Q: What does a Pourbaix diagram (r2SCAN, with tabulated energies of ions and oxides) give for Rb2K4O in I4/mmm (pH: 7)?
A: The aqueous decomposition free energy ΔG_pbx at 1.23 V and pH 7 is 3.06 eV atom⁻¹, the atomic fraction lost to dissolution or gas evolution at pH 7 and 1.23 V (excluding O and H) is 100 % and the Pilling–Bedworth ratio for the O-containing solids formed at pH 7 and 1.23 V is 0.0.